Simulation summary

compound, symmetry, case, method, remark, result, experiment
fluoborite (Mg₃BO₃F₃), -, -, r2SCAN+rVV10, -, magnetic moment 0.0 Bohr magnetons per atom, -
VNbN₂, P6̄m2, -, PBE, -, density of states N(E) averaged over approximately EF ± 0.2 eV 0.153 states/eV per atom; average vF 2.410 10⁵ m/s, -
CsBi2Br7, P-1, -, HSEsol, -, computed direct band gap 3.76 eV; computed Eg (with SOC) 2.91 eV; mass per unit volume 5.04 g/cm3; ΔE vs. competing phases 1 meV atom⁻¹, -
beta-selenium dioxide, Pmc2₁, -, r2SCAN+rVV10, -, mass per unit volume 4.41 g/cm3; ΔE vs. competing phases -194 meV atom⁻¹; E_coh per atom 3.55 eV atom⁻¹, "SeO2 (selenolite, tetragonal, P42/mbc): density 4.161 g/cm³ (299 K, X-ray diffraction)"
ZnBa₂GeSi₂, Imm2, -, PBEsol, -, ωln 11.7 meV; λL (clean limit) 81 nm; superconducting coherence length in the clean limit 254 nm; relative spread of the superconducting gap Δk across the Fermi surface 81 %; product λ⟨ω²⟩ of EPC constant and mean square phonon frequency 151 meV², -
Os₂YSiC, Cmcm, -, "r2SCAN, from the optical spectrum", -, plasma frequency of the conduction electrons 3.54 eV, -
RhRuMg₂, Pmmn, -, r²SCAN, -, ΔHf -0.1 eV atom⁻¹, -
ZrTbF₇, P2₁/m, -, PBE, -, ΔHf -3.9 eV atom⁻¹, -
Ni₃Lu₂B₆, Cmmm, -, "PBEsol, Reuss's bound at 300 K", -, bulk modulus in the Reuss approximation at 300 K calculated with the PBEsol functional 200.2 GPa, -
antifluorite lithium sulfide, Fm3̄m, -, r²SCAN, -, ΔHf -1.5 eV atom⁻¹, "formation enthalpy -446.9 kJ/mol, or -1.544 eV/atom (cubic, 298 K)"
"500 °C-annealed GaP with an InP content of 50% and magnesium doping of 10^18.9 cm⁻³ (growth conditions: 1000 °C, anion share 0.8, 10^−2 bar hydrogen)", -, -, VASP (PBEsol), -, log10 of the hole concentration in cm⁻³ 18.90; log₁₀ of the solute saturation concentration in cm⁻³ 19.19; thermodynamic supersaturation -0.0957 eV, -
magnesite (magnesium carbonate), -, -0.8% (101̄0) biaxial strain, PBEsol, -, lattice parameter c 14.77 Å; mass per unit volume 3.050 g/cm3; mean nearest-neighbor separation 1.450 Å; minimum distance from C to its nearest neighbors 1.291 Å; maximum first-shell bond length around carbon 1.292 Å; strain along the (101̄0) plane normal 0.475 %, "unstrained MgCO3 (R-3c): a = 4.632, c = 15.002 Å (diffraction); unstrained MgCO3 (magnesite, R-3c): density 3.04 g/cm³"
face-centered cubic platinum, -, -, SCAN, -, density of states N(E) averaged over approximately EF ± 0.2 eV 1.611 states/eV per atom; average vF 4.693 10⁵ m/s, -
KAuF4, I4/mcm, -, r²SCAN, -, mass per unit volume 5.07 g/cm3; E_coh per atom 3.26 eV atom⁻¹, "density 5.07 g/cm³ (KBrF4 type, powder, X-ray density)"
Li6NI3, I4/m, -, r²SCAN, -, ΔHf -1.0 eV atom⁻¹, -
face-centered cubic palladium, -, -3% (001) biaxial strain, PBEsol, -, (ρλ)_ab 3.846 10⁻¹⁶ Ω m²; c-axis resistivity–mean free path product 4.085 10⁻¹⁶ Ω m²; strain energy per atom 15.09 meV atom⁻¹; average in-plane stress (tensile positive) -5.842 GPa, -
Ba2YNbO6, Fm-3m, +1.5% biaxial strain in the (110) plane, r²SCAN, -, lowest zone-centre optic mode frequency (negative when imaginary) -79.33 1/cm; average ε∞ 4.422; mean long-wavelength refractive index 2.103, -
K2P4O11, C2, -, HSE06, -, computed direct band gap 7.14 eV, -
LiRh6BP3, P-6m2, -, PBE, -, mass per unit volume 8.31 g/cm3; ΔE vs. competing phases 74 meV atom⁻¹; E_coh per atom 5.41 eV atom⁻¹; N(EF) 0.39 per eV per atom, -
2H-tungsten ditelluride, P6₃/mmc, -, r2SCAN+D4, -, magnetic moment 0.0 Bohr magnetons per atom, -
monocalcium aluminate, Fd3̄m, -, HSE06, -, computed band gap 6.0 eV, -
dysprosium oxytelluride, C2/c, -, HSE06, -, ΔHf -3.2 eV atom⁻¹, -
hcp gold(0001) surface, -, 17.0 Å thick layer, LDA, doubtful: it includes the strain energy of another functional's geometry, surface formation energy 1.1 J/m2, Au (Fm-3m): mean surface energy 1.4 J/m² (solid-vapor)
BiAuK₃Cs, Cmcm, -, HSE06, -, computed band gap 0.9 eV, -
zinc-blende GaP, F-43m, +0.75% biaxial strain in the (001) plane, GFN1-xTB (tight binding), -, strain energy per atom 0.830 meV atom⁻¹; average in-plane stress (tensile positive) 0.784 GPa, -
α-tin, Fd3̄m, P = 4 GPa, PET-OMat-S (machine-learned potential), -, volume per atom 34 Å³ per atom, Sn (Fd-3m) at ambient pressure: volume 34.19 Å³/atom (diffraction)
EuGe2-type barium disilicide, -, -, PBEsol, -, "mean linear thermal expansion coefficient at 300 K (full QHA, PBEsol) 11.3 ×10⁻⁶ K⁻¹; fraction of the positive thermal expansion canceled by negative-Grüneisen modes at 300 K (PBEsol) 1 %", BaSi2 (Pnma): linear thermal expansion coefficient 8.4 10⁻⁶/K (300 to 1373 K)
Ga₂ZnCo, P2₁/c, -, PBE, -, ΔHf -0.2 eV atom⁻¹, -
Mg₂Ac, P6₃/mmc, -, PBEsol with the coupling to phonons, -, Sommerfeld coefficient 16.86 mJ/(mol K²), -
strontium zirconate, P4mm, P = 9 GPa, PBE0@PBE, -, computed band gap 6.0 eV, -
Li₅CsS₃, P4/nmm, -, r²SCAN, -, mass per unit volume 2.56 g/cm3; ΔE vs. competing phases 17 meV atom⁻¹; E_coh per atom 3.39 eV atom⁻¹, -
Li2Ni3S4, Fmmm, -, PBE, -, mass per unit volume 2.80 g/cm3; ΔE vs. competing phases 82 meV atom⁻¹; E_coh per atom 3.92 eV atom⁻¹, -